Zr$_2$Mn$_2$In in Cmmm | r2SCAN | slope of ln(magnetic moment) vs. ln(volume): 0.66 | bulk modulus under hydrostatic loading: 86.3 GPa
a-TiO (atomic ratio Ti:O = 33.3:66.7), Ti-site La (LaTi) | HSE06 (remark: this method failed its lab check; a learned potential made the glass) | std. dev. of the 0/-1 charge transition level (above VBM, over sites): 0.15 eV
ZrFe$_6$Ga$_6$ in Immm | r2SCAN | K$_0$: 135 GPa
α-Li$_3$AlH$_6$, at a temperature of 300 K | r2SCAN | median MFP of heat-carrying phonons: 29 nm | median heat-carrier speed: 5.1 km/s | median phonon lifetime (heat-carrying modes): 4.8 ps
AgHgAsS3 in Cc | GW (G0W0 from r²SCAN) | calculated energy band gap: 2.11 eV; vs measured: optical gap = 1.9 eV (at an unstated temperature)
Ag2GeS3 in Cmc21, +1.6% biaxial strain in the (100) plane | HSE06 | lattice parameter along the a axis: 11.73 angstrom | unit-cell edge length b: 7.170 angstrom | c: 6.542 angstrom | ρ: 4.642 g/cm3 | mean nearest-neighbour distance: 2.318 angstrom | distance from germanium to the closest atom in its first coordination shell: 2.173 angstrom; vs measured: Ag2GeS3 (Cmc21): a = 11.788, b = 7.075, c = 6.343 Å (300 K, synchrotron powder XRD, on the paper's own axes); unstrained Ag2GeS3 (orthorhombic, Cmc21): density = 4.82 g/cm³ (experimental)
ZrTiAs2 in P-3m1, (11-20) surface, 3.7 Å film | HSE06 | vacuum work function: 4.75 eV
Ba$_8$SrMg$_2$(0 1 0) slab in C2/m, terminated by Ba$_8$SrMg$_2$ over Ba$_8$SrMg$_2$ | r2SCAN | half the trace of the surface stress tensor (tensile positive): 0.1 N/m
CaSb$_2$P in P4mm | r²SCAN+rVV10 | wavelength at the reflectance minimum: 620 nm | reflectivity at the bottom of the spectral dip: 35 %
rock salt BaO, O-site S (SO) | r²SCAN with HSE06 band edges | trap level E$_t$ − E$_v$ (+2/0): 0.40 eV | trap depth E$_c$ − E$_t$ (+2/0): 2.93 eV
BaAs$_2$O$_6$ in C2/c, O interstitial (O$_\text{i}$) | HSE06 | trap level E$_t$ − E$_v$ (+2/+1): 0.63 eV | trap depth E$_c$ − E$_t$ (+2/+1): 4.37 eV | trap level E$_t$ − E$_v$ (+1/0): 1.50 eV | trap depth E$_c$ − E$_t$ (+1/0): 3.50 eV | trap level E$_t$ − E$_v$ (0/−2): 2.52 eV | trap depth E$_c$ − E$_t$ (0/−2): 2.48 eV
cubic CdTe, Ti interstitial defect (Ti$_\text{i}$) | r²SCAN+rVV10 with HSE06 band edges (remark: further charges may be stable) | emission FWHM at 300 K for hole capture in charge state +1: 0.24 eV
NiRu$_2$Os$_7$Cu$_6$Zn$_2$H$_2$(0001) slab in P3m1, spin-paired calculation | r2SCAN | surface energy: 0.26 J/m^2
Al$_2$SnO$_5$ in Cmcm | r²SCAN+SOC | energy separation of the spin-split valence bands: 0.00 meV | VB spin-splitting coefficient α: 0.00 eV Å | conduction band spin-splitting energy: 0.00 meV | conduction-band spin-splitting coefficient α: 0.00 eV Å
LaI$_2$F in P6$_3$/mmc | r²SCAN+rVV10 | B/G ratio: 1.91 | longitudinal wave velocity: 2.87 km/s | transverse acoustic velocity: 1.59 km/s | v$_m$: 1.78 km/s | T$_{Debye}$: 168 K | κ$_L$,min: 0.34 W/mK
SrRuO$_3$(010)/LaOF(001) interface | r²SCAN+rVV10 | shortest nearest-neighbour distance across the interface: 1.97 angstrom | interfacial dipole: -0.99 eV
TaSbO$_4$(0 1 0) slab in Pnna | r2SCAN | surface energy: 0.47 J/m^2
CuAu-I ordered InGaAs2 in P-4m2 | r²SCAN+rVV10 | K$_0$: 66 GPa
γ-Zn$_3$(PO$_4$)$_2$, at a temperature of 300 K | r2SCAN | 50% thermal conductivity accumulation frequency: 55 1/cm | 90% thermal conductivity accumulation frequency: 217 1/cm
Tl$_2$InAlTe$_4$ in P4/nbm, temperature: 600, bands: hse06, carriers: electrons, doping: 19 | phonons at Γ and the response to a field (r²SCAN+rVV10) | low-frequency dielectric constant used as input to AMSET: 31.5 | effective energy of the polar optical phonons: 8 meV
Rb$_2$MnZrS$_4$ in Fddd | r²SCAN+rVV10 | volume: 30.3 Å³/atom
SnPt$_2$Se$_6$ in P-3m1, (0001)-plane biaxial strain: +1% | HSE06+D3(BJ) | volume: 21.1 Å³/atom
Mo$_4$CrAlN$_2$ in P-6m2 | PBEsol | formation energy: -0.14 eV/atom
Ir$_3$Ni$_5$ in Cmmm | r2SCAN | DOS within ~0.2 eV of E$_F$: 1.320 states/eV per atom